{"formula": "La1 N3 W1", "sg": "P2_1/m", "case": "constrained to the YWN3 lattice", "xc": "DD-RSH-CAM", "calculated band gap [eV]": 2.4, "expt.": "unstrained La1 N3 W1 (R3c): band gap = 1.2 eV (powder)"}
{"formula": "Ba1 Ga2 Mg2", "sg": "I4/mmm", "xc": "DFT-r2SCAN", "shear modulus [GPa]": 31.7, "Young's modulus [GPa]": 75.7, "Poisson ratio": 0.19, "density [g/cm³]": 4.19, "hydrostatic bulk modulus [GPa]": 41.3, "universal anisotropy index": 0.21}
{"formula": "Sr3Sn2O7", "sg": "I4/mmm", "xc": "GW (G₀W₀@r²SCAN)", "calculated least direct gap [eV]": 5.03, "quasiparticle weight at valence top": 0.77, "quasiparticle weight at conduction bottom": 0.84, "calculated band gap with spin-orbit coupling [eV]": 4.57, "calculated least direct gap with spin-orbit coupling [eV]": 5.02}
{"formula": "TiSi2-type RuAl2", "xc": "PET-OMat-S (machine-learned potential)", "shear modulus (Hill average) [GPa]": 91.73, "Young's modulus (Hill average) [GPa]": 232.0, "Poisson's ratio (Hill average)": 0.264, "longitudinal speed of sound in a polycrystal [km/s]": 6.856, "transverse speed of sound in a polycrystal [km/s]": 3.881, "elastic Debye temperature [K]": 532.0, "expt.": "Debye temperature = 520 K (orthorhombic TiSi2 type, ceramic, from elastic constants, ultrasonic pulse echo)"}